crystal; space group; case; theory; average volume per atom [Å³/atom]; measured
LiBeSb; P6₃mc; -; GGA-PBEsol; 16.5; volume 16.78 Å³/atom (diffraction)
LuBO₃; Pnma; -; GGA-PBE; 10.6; LuBO3 (R-3c): volume 11.31 Å³/atom (diffraction)
PtRu₂; P3̄m1; -; MACE-MPA-0 (machine-learned potential); 14.5; -
Hf₂CSn MAX phase; -; -; PET-OMat-S (machine-learned potential); 17.5; -
NaAlSiS₄; I4̄; -; HSE; 22.9; -
TaWN; P3m1; -; vdW-DF-cx; 12.8; -
rock salt YS; Fm3̄m; -1% [110] uniaxial strain; GGA-PBE; 21.1; unstrained YS (Fm-3m): volume 20.65 Å³/atom (diffraction)
B2NAs; P-4m2; +2% biaxial strain in the (100) plane; GGA-PBE; 10.0; -
NiAs-type IrSn; -; (0001) plane strained biaxially by -0.8%; PET-OMat-S (machine-learned potential); 19.7; unstrained IrSn (P63/mmc): volume 19.05 Å³/atom (diffraction)
Li₂CuNbSe₄; P4̄2m; -; r²SCAN; 27.6; -
c-BN; -; -1% [110] uniaxial strain; SevenNet-0 (machine-learned potential); 5.9; unstrained BN (F-43m): volume 5.91 Å³/atom (diffraction)
cubic ReO3; Pm-3m; +2.4% biaxial strain in the (001) plane; PET-OMat-S (machine-learned potential); 14.2; unstrained ReO3 (Pm-3m): volume 13.02 Å³/atom (diffraction)
PdTa2Se5; Cmcm; -; r²SCAN+rVV10; 23.0; -
TiOsP; Pnma; -; GGA-PBE; 14.1; -
Fe3Cl8; P3121; -; r²SCAN+U+rVV10; 22.7; -
KB2H7; Imm2; -; r²SCAN; 11.8; -
ZnIn₂; Fm3̄m; -; r²SCAN; 23.3; -
glaserite K₃Na(SO₄)₂; -; -; HSE; 14.9; volume 14.59 Å³/atom (diffraction)
scheelite-type PbWO4; I41/a; -; HSE06+D3; 14.7; volume 15.04 Å³/atom (290 K, diffraction)
TiNbSbO₆; P2₁/c; -; r²SCAN; 12.1; -
rock salt BaSe; -; -; r²SCAN+rVV10; 36.1; volume 35.94 Å³/atom (diffraction)
NaTlO₂; R3̄m; -; HSE; 13.4; -
CrW; Pm3̄m; -; DFT-LDA; 13.2; -
B1 CaS; -; -; GGA-PBE; 23.5; volume 23.03 Å³/atom (diffraction)